When Ba2CaC6O6N6 [R-3] (at 300 K) is calculated with r2SCAN meta-GGA, the intragranular κ_lat along the a axis (grain size 100 nm) is 2.2 W/mK, the grain-interior phonon thermal conductivity parallel to b at 100 nm grain size is 2.2 W/mK and the c-axis lattice thermal conductivity of a single 100 nm grain is 1.5 W/mK.
When Ni3Co3Ga2 [Pmmm] (+3.6% biaxial strain in the (001) plane, other dimensions held) is calculated with DFT (PBEsol), the near-Fermi-level density of states (DOS, window half-width ≈ 0.2 eV) is 1.160 states/eV per atom, the spin polarisation in the vicinity of the Fermi level is -79.22 %, the maximum local spin moment is 1.528 μ_B, the ΔE vs. the undeformed cell is 34.71 meV per atom and the ⟨σ∥⟩ (tension positive) is 12.79 GPa.
We ran r2SCAN meta-GGA on Pt4Cu3Al2 [P-3m1] and found that its electric field gradient Vzz at Al is 1.19 ×10²¹ V/m², its η of the EFG at Al is 0.01, its size of the Al NMR quadrupolar coupling CQ is 4.21 MHz and its highest pure quadrupole resonance frequency of aluminum is 1.26 MHz.
When AuIn2 [I4/mcm] is calculated with HSE06 hybrid DFT, the calculated band-gap energy is 0.00 eV. In the lab, AuIn2 (Fm-3m) shows a band gap of 0 eV (a metal, no gap).
When ordered CdSe0.25S0.75 [P-43m] is calculated with r2SCAN meta-GGA, the volume is 26.2 Å^3/atom.
When Ge substituting for P in AsP [C2/m] (in the growth that favours it most) is calculated with r2SCAN+rVV10 with HSE06 band edges (remark: further charges may be stable), the defect formation energy with EF halfway between the VBM and CBM is 0.22 eV.
We ran HSE06 hybrid DFT on Cu2PS4 [I-42m] (remark: doubtful: it includes the strain energy of another functional's geometry) and found that its E_f is -0.26 eV per atom.
We ran r2SCAN+rVV10 on La4GeTeSe2 [P2/m] and found that its mean energy of the filled selenium 4p states measured from the Fermi level is -4.16 eV.
When ZrV(PO4)3 [R3c] is calculated with r2SCAN meta-GGA, the me* (DOS) is 11 m₀, the effective density of states for electrons at T = 300 K is 9.4e+20 per cm³, the spacing of the two lowest CBs is 0.00 eV, the hole effective mass mh* is 5.7 m₀, the hole DOS effective mass is 14 m₀ and the effective density of states at the valence band edge at 300 K is 1.3e+21 per cm³.
When Sn substituting for Ga in Ti4GaGeN2 [P-6m2] (1 in 4) is calculated with DFT (PBEsol) (remark: doubtful), the substitution energy is 0.33 eV.
We ran r2SCAN meta-GGA on η-manganese(II) nitride (remark: not the ground state) and found that its near-Fermi-level density of states (DOS, window half-width ≈ 0.2 eV) is 0.390 states/eV per atom, its spin polarisation in the vicinity of the Fermi level is 13.62 % and its maximum local spin moment is 3.364 μ_B. As measured, it has an ordered moment of 3.4 μB (for Mn, 11 K, neutron powder diffraction).
When a sheet of PbZnSeTe [P3m1] (2 layers) is calculated with PET-OMat-S+D3(BJ) (machine-learned potential), the cleaving energy is 0.34 J/m^2.
When LaYNiCu [Amm2] is calculated with r2SCAN meta-GGA, the La 5d partial density of states at the Fermi level per eV per La atom is 1.09, the La 4f partial density of states at the Fermi level per eV per La atom is 0.13, the Y 4d partial density of states at the Fermi level per eV per Y atom is 1.17, the Ni 3d partial density of states at the Fermi level per eV per Ni atom is 0.29 and the Cu 3d partial density of states at the Fermi level per eV per Cu atom is 0.089.
When Pt7ZnSi2 [I4/mmm] is calculated with r2SCAN meta-GGA, the free-carrier plasma frequency is 3.94 eV, the rms band velocity at the Fermi level is 4.71 ×10⁵ m/s, the resistivity–mean free path product (ρλ) is 17.1 ×10⁻¹⁶ Ω m², the plasma frequency along the direction where it is lowest is 3.78 eV, the largest principal value of ωp is 4.02 eV and the product of bulk resistivity and mean free path (ρ0λ) along the optimal axis is 16.9 ×10⁻¹⁶ Ω m².
When C16H18 [C2/c] is calculated with r2SCAN+rVV10, the mean Bader basin volume V_Bader of C is 9.1 Å3 and the mean Bader basin volume V_Bader of H is 6.8 Å3.
When Li2UPuBr8 [P2/m] is calculated with r2SCAN+U shifted to the HSE06 gap, the calculated excess of the optical onset over the energy gap is 0.04 eV, the optical absorption edge at 10 μm⁻¹ (direct transitions only) is 1.69 eV, the 589 nm absorption coefficient due to k-conserving transitions is 0.0088 per μm and the limiting efficiency of a 0.5-micrometre-thick solar cell based on the direct absorption spectrum is 6.2 %.